r2SCAN run on Ga2Al2Sb3As (P3m1, no. 156) finished: onset of strong absorption (10 per μm) = 2.187 eV, reflectance at 589 nm = 37.72 %, refractive index at 589 nm = 4.148, extinction coefficient at 589 nm = 0.372, refractive index at 193 nm = 0.993, extinction coefficient at 193 nm = 2.446
r2SCAN run on Bi2Pd3Se (C2/c, no. 15) finished: plasma frequency = 3.46 eV, rms Fermi velocity = 5.08 ×10⁵ m/s, resistivity times mean free path = 22.1 ×10⁻¹⁶ Ω m², lowest plasma frequency = 2.60 eV, highest plasma frequency = 4.19 eV, resistivity times mean free path along best axis = 16.3 ×10⁻¹⁶ Ω m²
r2SCAN+rVV10 run on MnTe2 (P63/mmc) (remark: not the ground state) finished: net moment = 1.06 μB/atom
HSE06 run on W6BaBr3Cl11 (P1, no. 1) finished: lattice thermal conductivity in its best direction at 300 K by the Boltzmann equation in HSE06 = 0.30 W/(m K)
r2SCAN+SOC run on ThSi2-type YSi2 (I41/amd), +3% biaxial strain in the (110) plane finished: density of states within about 0.2 eV of the Fermi level = 0.385 states/eV per atom, energy relative to the unstrained cell = 17.64 meV/atom, mean in-plane stress, positive in tension = 4.676 GPa
r2SCAN run on AgFeSc2C (P4/mmm, no. 123) finished: resistivity times mean free path along worst axis = 24.9 ×10⁻¹⁶ Ω m²
r2SCAN run on AgSiF5(11-1) surface (C2/c, no. 15), Ag termination above F, from the bulk band edges finished: surface ionization energy = 6.70 eV
an estimate of Ce³⁺'s light (PBEsol ΔSCF and a learned potential's force constants) run on YMgBePN4 (I-4) finished: estimated Stokes shift of Ce³⁺ = 0.16 eV, estimated width of each of Ce³⁺'s two emission bands at 300 K = 170 meV